Calculated properties

Crystal	Space group	Case	Functional	Remark	Result	expt.
Zn3CdSe4	P-43m	Al-on-Zn substitution, optimal growth conditions for forming the defect	r2SCAN with HSE06 band edges	-	defect formation energy of the +1 charge state for EF at the valence band edge -1.41 eV; defect formation energy of the 0 charge state for EF at the valence band edge 0.67 eV	-
Cd2P3Cl	C2/c	-	r2SCAN	-	conduction-band Fröhlich electron–phonon coupling constant 0.950; electron polaron stabilization energy 18 meV; polaronic electron mass 0.43 m0; Fröhlich polaron coupling constant for holes 1.13; h⁺ polaron binding energy 21 meV; m_pol (holes) 0.62 m0	-
AlCa11As9	Iba2	-	r2SCAN	-	first-neighbor distance r(As–As) 2.50 Å; shortest Al–As distance 2.53 Å; shortest Ca–As distance 2.81 Å	-
cubic Sc2O3	Ia-3	-	B3LYP	-	calculated minimum direct band gap 5.93 eV	band gap 6.0 eV (approximate)
AlIn7P8	F-43m	P self-interstitial	r2SCAN+rVV10 with HSE06 band edges	-	no. of unpaired e⁻ (charge +3) 0.00; no. of unpaired e⁻ (charge +2) 1; no. of unpaired e⁻ (charge +1) 0.00; no. of unpaired e⁻ (charge 0) 1; no. of unpaired e⁻ (charge -1) 0.00	-
VTa3B8	P6/mmm	-	r2SCAN	metallic, and in good metals electrons carry most of the heat	K/G 1.34; longitudinal sound velocity vL 7.35 km s⁻¹; transverse speed of sound 4.49 km s⁻¹; Debye sound velocity vD 4.96 km s⁻¹; Debye temperature 716 K; theoretical minimum κL 2.1 W/m-K	-
Ni12Si	Im-3	-	r2SCAN	-	mass density 8.67 g/cm³; energy above the convex hull of competing phases 144 meV/atom; E_coh 4.62 eV per atom; total DOS at the Fermi energy 1.12 per eV per atom	-
AgPSe3	C2/m	-	r2SCAN+rVV10	elastically unstable	stiffness coefficient c44 8.3 GPa; stiffness coefficient c55 15.5 GPa; stiffness coefficient c66 -3.7 GPa; stiffness coefficient c15 1.2 GPa; stiffness coefficient c25 -1.2 GPa; stiffness coefficient c35 11.0 GPa	-
MnTl3Rb3Cl8	R-3m	-	r2SCAN+U+rVV10	-	magnetisation μ0M 0.11 T	-
Al2MgO4 spinel	Fd-3m	-	r2SCAN	-	large-polaron binding energy for holes 725 meV; binding energy Eb of the Frohlich electron polaron 161 meV	-
Sn3Li2Br8	C2/m	-	HSEsol	-	formation energy from the elements -1.03 eV per atom	-
ZnPd2Ti	Fm-3m	-	r2SCAN	-	reflection dip wavelength λ_dip 450 nm; reflectance R(λ_dip) 40 %	-
NbCrBa2O6	P63/mmc	temperature: 300 K	r2SCAN+U	-	lattice thermal conductivity 5.1 W/m-K; isotopically pure lattice thermal conductivity 5.2 W/m-K; lattice contribution to the thermal conductivity with 100 nm grains 3.3 W/m-K; lattice thermal diffusivity αL 2.1 mm²/s; volumetric heat capacity at constant volume 2.46 MJ/(m³ K); heat-capacity-weighted phonon–phonon linewidth in per cent of frequency 1.6	-
AsSeCl	P63mc	-	HSE06+D3(BJ)	-	calculated bandgap 1.67 eV	-
CsAsO3	P21/c	-	r2SCAN	-	calculated bandgap 4.38 eV	-
AlZn3Mg4Sr2	P-4m2	-	r2SCAN	-	average volume per atom 24.6 Å³/atom	-
Ba4ScIr3O12	R-3m	-	r2SCAN	-	mean Bader charge on barium atoms 1.62 e; mean Bader charge on scandium atoms 2.08 e; mean Bader charge on iridium atoms 1.73 e; mean Bader charge on oxygen atoms -1.15 e	-
IrTiGe	Pnma	(010) facet, 3.9 Å thick layer	r2SCAN	-	surface energy 1.79 J m⁻²	-
Pt3Fe	I4/mmm	-	r2SCAN	not the ground state	average volume per atom 14.7 Å³/atom	Pt3Fe (Pm-3m): volume 14.42 Å³/atom (diffraction)
AlIrFeHf	F-43m	free holes	r2SCAN with spin–orbit coupling	The undoped crystal's own electrons and holes change the coefficient by 10 μV/K or more up to 10¹⁹ per cm³ at 600 K and up to 10²⁰ at 900 K, and the second set's often at heavier doping and lower temperature too. Those values hang on the gap, and on giving electrons and holes the same relaxation time. HSE06 gives these bands a gap of 1.40 eV	Seebeck coefficient (1e+18 cm⁻³ doping, 300 K) 427 μV/K; Seebeck coefficient (1e+19 cm⁻³ doping, 300 K) 235 μV/K; Seebeck coefficient (1e+20 cm⁻³ doping, 300 K) 86 μV/K; Seebeck coefficient (1e+21 cm⁻³ doping, 300 K) 38 μV/K	-
MoSrSe4	I41/a	-	LDA+U	-	lowest q = 0 optical phonon frequency ν_opt (minus sign if imaginary) -26.03 cm^-1	-
BiIn2GaS6	P21/m	Bi vacancy, in the growth that favours it most	r2SCAN+rVV10 with HSE06 band edges	-	defect formation energy of the +3 charge state for EF at the valence band edge -0.38 eV; defect formation energy of the +2 charge state for EF at the valence band edge -0.15 eV; defect formation energy of the +1 charge state for EF at the valence band edge 0.24 eV; defect formation energy of the -1 charge state for EF at the valence band edge 3.11 eV; defect formation energy of the -2 charge state for EF at the valence band edge 4.83 eV; defect formation energy of the -3 charge state for EF at the valence band edge 5.99 eV	-
Al4PtIrSc2	Amm2	-	r2SCAN	-	Sc 3d orbital occupancy per atom 1.8; occupied Sc 3d band center relative to the Fermi level -2.11 eV; Ir 5d orbital occupancy per atom 8.2; occupied Ir 5d band center relative to the Fermi level -3.07 eV; Pt 5d orbital occupancy per atom 9.0; occupied Pt 5d band center relative to the Fermi level -4.29 eV	-
Cd(0001) deposited on TiSi2(010) (C49 structure)	-	-	r2SCAN+rVV10	-	separation work 1.34 J m⁻²; work of adhesion (limited to the metal's work of cohesion) 0.92 J m⁻²; angle of contact 0 deg; vertical distance across the interface 2.35 Å	-
Y4CoGa12	Im-3m	-	r2SCAN	-	real permittivity ε′ at 633 nm -1.1; imaginary part of the relative permittivity at 633 nm 29	-
GdLa7O12	I212121	-	r2SCAN	-	rms displacement of La along the a axis at 298 K 0.072 Å; La rms displacement from equilibrium along b, ⟨u_b²⟩^(1/2), at 298 K 0.072 Å; La c-axis RMS displacement at 298 K 0.072 Å; rms displacement of Gd along the a axis at 298 K 0.068 Å; Gd rms displacement from equilibrium along b, ⟨u_b²⟩^(1/2), at 298 K 0.070 Å; Gd c-axis RMS displacement at 298 K 0.069 Å	-
Ru2NiSr6O12	C2/m	-	r2SCAN+U	-	net magnetic moment μ 0.00 μB per atom	-
Sr2GeTe4	P21/m	-	r2SCAN+rVV10 shifted to the HSE06 gap	-	long-wavelength index of refraction 2.78; high-frequency dielectric constant 7.74; refractive index n (λ = 589 nm) 3.19; birefringence Δn at long wavelengths 0.093; refractive-index anisotropy at 589 nm 0.296; E_onset (direct absorption, α = 1/μm) 1.14 eV	-
Ga3Rb	I-4m2	-	r2SCAN+rVV10	-	modulus of rigidity 30 GPa; E 72 GPa	-
MgCu2SiSe4	Pmn21	-	r2SCAN+rVV10, averaged at 300 K	-	average effective mass of holes 0.88 m0	-
YGe on AlN(10-10)	-	-	r2SCAN	-	interfacial energy γ 1.70 J m⁻²	-
CaGe4O9	C2	neutral Ca vacancy, Ca-rich	r2SCAN	-	defect formation energy (no ionic relaxation) 12.32 eV; ΔM_tot 2 μB	-